DFT results

Ga1 Nb1 O4 [I-4], +2% uniaxial strain parallel to [110] by PET-OMAD-S (machine-learned potential) → volume 25.1 Å³ per atom; vs observed: unstrained Ga1 Nb1 O4 (C2): volume 12.59 Å³/atom (diffraction)
Ni4 Pd1 (101) [I4/mmm], 10.1 Å slab by DFT-PBEsol → γ_surf 2.38 J/m^2
wurtzite AlAs [P6_3mc], point defect Al(As) by r2SCAN with HSE06 band edges → emission FWHM at 300 K for electron capture in charge state 0 0.28 eV
Mo1 Ni8 V1 [P4/m], +1.6% uniaxial strain parallel to [100] by DFT-PBEsol → electronic DOS in a window of about ±0.2 eV centered on the Fermi energy 1.168 states/eV per atom, E_strain 1.575 meV per atom, tension-positive uniaxial stress 3.054 GPa
Sc6SbSe4 [Cmcm] by DFT-PBEsol → total magnetic moment per atom 0.00 Bohr magnetons per atom
β-Na2S2 [P63/mmc] by DFT-r2SCAN → E_f -1.01 eV atom⁻¹; vs observed: formation enthalpy -1.03 eV/atom (powder, 298.15 K, experimental value quoted from the National Bureau of Standards tables)
Au1 Ge3 La2 Pt4 [P-4m2] by DFT-r2SCAN → average Bader charge of La 1.71 e, average Bader charge of Pt -0.97 e, average Bader charge of Au -0.44 e, average Bader charge of Ge 0.30 e
Ga2 P1 Sb1 [R3m] by MACE-MPA-0+D3(BJ) (machine-learned potential) → lowest zone-center optical phonon frequency (negative if imaginary) 37.85 cm^-1
Li2 Mn1 Si1 Te4 [I-42m] by DFT-HSE06 → average electron effective mass 0.80 m0
Au1 Cl2 K1 (010) [C2/m], 14.8 Å slab by DFT-HSE06 → γ_surf 0.10 J/m^2
YSc(BO3)2 [R-3], holes by HSE06+SOC → Seebeck coefficient at 300 K and a carrier concentration of 1e+18 cm⁻³ 723 μV K⁻¹, Seebeck coefficient at 300 K and a carrier concentration of 1e+19 cm⁻³ 525 μV K⁻¹, Seebeck coefficient at 300 K and a carrier concentration of 1e+20 cm⁻³ 329 μV K⁻¹, Seebeck coefficient at 300 K and a carrier concentration of 1e+21 cm⁻³ 150 μV K⁻¹
InZn2 [R-3m] by MACE-MPA-0 (machine-learned potential) (remark: doubtful: the cell is unstable against strain in DFT) → C11 39.53 GPa, C12 39.26 GPa, C13 38.69 GPa, C33 52.78 GPa, C44 15.56 GPa
Ba2 S1 Te1 [R3m] by r2SCAN+rVV10 → valence-band hole effective mass within the ab plane 1.3 m0, m*h,∥c 14 m0
diamond cubic Si, point defect Se(Si), Δμ at the growth limit of lowest defect ΔHf by r2SCAN with HSE06 band edges (remark: further charges may be stable) → formation energy E_f of the defect with charge +2 for a Fermi level at the top of the valence band 0.97 eV, formation energy E_f of the defect with charge +1 for a Fermi level at the top of the valence band 1.40 eV, formation energy E_f of the defect with charge 0 for a Fermi level at the top of the valence band 2.27 eV
amorphous Si0.8B0.2O0.391N1.006 by r2SCAN+rVV10 (remark: a learned potential made the glass) → 300 K min. thermal conductivity (Cahill-Pohl) 1.5 W m-1 K-1, κ_min (Cahill-Pohl, high-T limit) 2.2 W m-1 K-1, compressional wave velocity 9.16 km s⁻¹, shear sound velocity 5.25 km s⁻¹
Ba2 P4 Si1 Ti1 [F222] by DFT-r2SCAN → D_calc 3.70 g/cm³, E_hull (compound itself excluded from the hull) 148 meV per atom, cohesive energy of the solid 4.32 eV atom⁻¹
Ti (10-11) (P6_3/mmc) on AlGaN2 (010) (Pmc2_1) [wurtzite (10-10)] by r2SCAN+rVV10 → shortest interfacial contact distance 1.89 Å, interface dipole Δ -0.51 eV
Ac2 Mo1 O6 Sc1 [P2_1/c] by r2SCAN+U → average electron effective mass 1.30 m0
In1 Mg2 [Immm] by DFT-r2SCAN → density of states at the Fermi energy 0.32 per eV per atom
Na0.5Ag0.5NbO3/KNbO3 on SrTiO3(001) by a dielectric-dependent hybrid+SOC → valence band offset Ev(Na0.5Ag0.5NbO3) − Ev(KNbO3) 0.725 eV, computed energy gap of Na0.5Ag0.5NbO3 2.487 eV, computed energy gap of KNbO3 2.983 eV
Br8 Np1 Rb1 Sn2 [P2/m] by r2SCAN+U → computed band-gap energy 2.22 eV
Cd1 O3 Sr2 (11-20) [P-3m1], 10.6 Å slab by DFT-PBEsol → computed band-gap energy 1.59 eV
Au1 Co6 In4 Sn1 [P3m1] by PBEsol+DMFT → max. long-lived d moment (PM state) 1.785 μ_B, maximum instantaneous local moment of a d shell 1.946 μ_B
Mn2CoB2 [P4/mbm], (201) surface by DFT-r2SCAN → γ_surf 2.65 J/m^2